Computed values

DFT-LDA predicts that Cd2Zn3Se2Te3 [R3m] has a formation energy from the elements of -0.45 eV/atom.
DFT (PBEsol) gives TaVAu₁₀ [Imm2] (remark: not the ground state) a formation energy from the elements of -0.02 eV/atom.
r2SCAN+rVV10 predicts that CaHg₂F₆ [P6̄2m] has a formation energy from the elements of -2.54 eV/atom.
DFT (r2SCAN) gives Rb₂PtO₂ [I4/mmm] a formation energy from the elements of -1.17 eV/atom.
OFR2 gives Fr₃Cs₃H₂Cl₄ [C2/m] (remark: doubtful: it includes the strain energy of another functional's geometry) a formation energy from the elements of -1.42 eV/atom.
DFT-LDA predicts that Ti₂CN [P3̄m1] (ordered P3̄m1 structure with 33% unlike-atom pairs) (remark: doubtful: it includes the strain energy of another functional's geometry) has a formation energy from the elements of -1.39 eV/atom.
revTPSS gives Ba₃Ti₂S₇ [I4/mmm] (remark: doubtful: it includes the strain energy of another functional's geometry) a formation energy from the elements of -1.84 eV/atom.
r2SCAN+rVV10 gives Td-tungsten(IV) selenide (nonmagnetic calculation) a formation energy from the elements of -0.52 eV/atom. In experiments on WSe2 (P63/mmc), the formation enthalpy is -190.2 kJ/mol, or -0.6571 eV/atom (298.15 K, third-law evaluation of vapour pressures at 1173-1423 K, uncertainty 10 kJ/mol, Knudsen effusion).
PBEsol+D3(BJ) gives CsLiSO₄ (lithium caesium sulphate) [F4̄3m] a formation energy from the elements of -2.05 eV/atom.
DFT (r2SCAN) gives ScInAlN₃ [P3m1] a formation energy from the elements of -1.15 eV/atom.
r2SCAN+rVV10 predicts that Cs₂LiAlSb₂ [Ibam] has a formation energy from the elements of -0.67 eV/atom.
DFT (r2SCAN) predicts that V₂MoPd [P4/mmm] has a formation energy from the elements of -0.12 eV/atom.
PET-MAD-S 1.6 (machine-learned potential) gives Ba₂Sr₂Au₄As₃P [C2] a formation energy from the elements of -0.97 eV/atom.
rVV10 predicts that HgPSeS₂ [C2/m] has a formation energy from the elements of -0.21 eV/atom.
rVV10 predicts that Bi₃InSe₆ [R3m] has a formation energy from the elements of -0.40 eV/atom.
DFT (PBEsol) gives Zr₂Ga [I4/mcm] a formation energy from the elements of -0.51 eV/atom. In experiments on it, the formation enthalpy is -160.2 kJ/mol (powder, high-temperature direct synthesis calorimetry).
r2SCAN+U predicts that Na₂Fe₂Al₂Mo₃O₁₆ [R3m] has a formation energy from the elements of -2.15 eV/atom.
DFT (r2SCAN) gives MgTiNi₂Bi₂ [I4̄2d] a formation energy from the elements of -0.32 eV/atom.
PET-MAD-S 1.6 (machine-learned potential) gives BeCd₃Te₄ [Pmm2] a formation energy from the elements of -0.53 eV/atom.
DFT (r2SCAN) gives LuCoGa₅ [P4/mmm] (nonmagnetic calculation) a formation energy from the elements of -0.43 eV/atom.
DFT-LDA predicts that V₃InO₆ [R3] (remark: doubtful: it includes the strain energy of another functional's geometry) has a formation energy from the elements of -2.33 eV/atom.
optB86b-vdW predicts that B₂Al₅As₄Sb₃ [R3m] (remark: doubtful: it includes the strain energy of another functional's geometry) has a formation energy from the elements of -0.01 eV/atom.
DFT (r2SCAN) predicts that Ac₄Be₃O₉ [P2₁2₁2₁] has a formation energy from the elements of -3.29 eV/atom.
r2SCAN+D3(BJ)-ATM predicts that Y₃Sc₇ [C2/m] (remark: doubtful: it includes the strain energy of another functional's geometry) has a formation energy from the elements of 0.08 eV/atom.